YFe2O4 (P-1) was studied in r2SCAN+U shifted to the HSE06 gap, where its refractive index at long wavelengths equals 2.13, its electronic permittivity equals 4.53, its refractive index at 589 nm equals 2.14, its birefringence at long wavelengths equals 0.100, its birefringence at 589 nm equals 0.919 and its onset of direct absorption at 1 per μm equals 1.85 eV.

Within HSE06+SOC, conduction electrons in lutetium carbodiimide (#167) is found to have a Seebeck coefficient at 900 K (doping 1e+18 per cm³) of -813 μV/K, a Seebeck coefficient at 900 K (doping 1e+19 per cm³) of -615 μV/K, a Seebeck coefficient at 900 K (doping 1e+20 per cm³) of -416 μV/K and a Seebeck coefficient at 900 K (doping 1e+21 per cm³) of -220 μV/K.

Measurements on GaN (P63mc) find a volume of 11.52 Å³/atom (diffraction). cubic gallium mononitride was studied in HSE06, where its volume equals 11 Å³ per atom.

the Sc-Cr-Ga compound ScCr₂Ga₄ (#139) was studied in PBEsol, where its volume equals 14 Å³ per atom.

Within PBEsol+D3(BJ), ordered Sr₀.₅Ca₀.₅S (#166) is found to have a hole mass (harmonic mean over directions) of 0.468 m_e.

Se₆₃Sb₂₀As₁₇ glass was studied in r2SCAN+rVV10 (remark: a learned potential made the glass), where its density equals 4.841 g/cm³, its Young's modulus equals 18.1 GPa, its mean bond length equals 2.544 Å and its formation energy equals -0.101 eV/atom.

Within r2SCAN, Rh₁₀GeAs₄ (#166) is found to have a field gradient Vzz (Ge) of 0.76 ×10²¹ V/m², a field gradient's asymmetry (Ge) of 0.00, a quadrupole coupling size (Ge) of 3.59 MHz and a highest NQR line (Ge) of 0.598 MHz.

Within PBEsol, Pt₂SiGe₂ (#8) is found to have a bulk modulus of 103 GPa.

Within r2SCAN, the Ni-Cu compound Ni₃Cu₇ (#12) is found to have an elastic constant (C46) of 11.5 GPa.

the scandium cobalt nickel oxide Sc₂CoNiO₆ (#14) was studied in PBEsol, where its formation energy equals -2.3 eV per atom.

Within the study of adsorption in HSE06+D4 (starting from r2SCAN+rVV10's structures), the (010) facet of barium mercury selenide BaHgSe₂ (#26) is found to have an adsorption energy of O by HSE06+D4 of 1.38 eV, an adsorption energy of S by HSE06+D4 of 0.39 eV and an adsorption energy of O less that of S by HSE06+D4 of 0.99 eV.

Within r2SCAN, HFeOSe (Pm) is found to have a density of states within about 0.2 eV of the Fermi level of 0.220 states/eV per atom and a largest spin moment on one atom of 3.835 μB.

the sodium lead plutonium sulfide Na₂Pb₃PuS₆ (#12) was studied in r2SCAN+rVV10, where its formation energy equals -1.2 eV per atom.

Within PBEsol, the strontium calcium titanium nitride SrCaTi₂N₄ (#99) is found to have a bulk modulus of 137 GPa.

V₃O₂Te₄ (#12) was studied in r2SCAN+rVV10, where its shear modulus equals 13.9 GPa, its Young's modulus equals 36.0 GPa, its Poisson ratio equals 0.29, its density equals 5.42 g/cm³, its hydrostatic bulk modulus equals 18.0 GPa and its universal anisotropy index equals 8.0.

Within r2SCAN, the yttrium platinum silver germanide Y₂Pt₃AgGe₄ (#115) is found to have a field gradient Vzz (Y) of 2.67 ×10²¹ V/m², a field gradient's asymmetry (Y) of 0.34 and a field gradient's asymmetry (Ag) of 0.00.

Within r2SCAN, the Y-Co-Al compound Y₂Co₃Al₉ (#63) is found to have a rms displacement along one axis at 298 K (Y) of 0.069 Å, a rms displacement along one axis at 298 K (Co) of 0.065 Å and a rms displacement along one axis at 298 K (Al) of 0.075 Å.

Within r2SCAN+U, LaCuFeO₆ (#1) is found to have a bulk modulus of 71 GPa.

Within r2SCAN, the (101̄0) facet of Er-Pd-Tl compound ErPdTl (#189) is found to have a surface energy of 1.2 J/m².

In experiments on WC (P-6m2), the longitudinal speed of sound is 7.18 km/s (ceramic, 98.5% dense, sound velocity measurement), the transverse speed of sound is 4.4 km/s (ceramic, 98.5% dense, sound velocity measurement) and the Debye temperature is 493 K (hexagonal, calorimetric, computed per mole of metal atoms only, low-temperature specific heat). hexagonal WC (P-6m2) was studied in r2SCAN+D3, where its longitudinal speed of sound equals 7.20 km/s, its transverse speed of sound equals 4.39 km/s and its Debye temperature equals 660 K.

Within r2SCAN+rVV10, C12H28Cd3N30O2 (C2) is found to have a nearest neighbours (O–H) of 0.98 Å, a nearest neighbours (N–H) of 1.01 Å, a nearest neighbours (C–N) of 1.31 Å, a nearest neighbours (Cd–O) of 2.23 Å and a nearest neighbours (Cd–N) of 2.30 Å.

the gallium rhodium fluoride GaRhF₆ (#155) was studied in r2SCAN, where its density equals 5.14 g/cm³, its energy above competing phases equals 3 meV/atom and its cohesive energy equals 4.05 eV/atom.

Within revTPSS, a Sn-for-Ga substitution (Sn_Ga) in Ga₂Ag₂Se₃Te (#5) (1/8 substitution) (remark: doubtful: it includes the strain energy of another functional's geometry) is found to have a substitution energy of 1.1 eV.

Within r2SCAN+rVV10, Ba₈As₅Te (#82) is found to have a resistivity times mean free path along worst axis of 64.5 ×10⁻¹⁶ Ω m².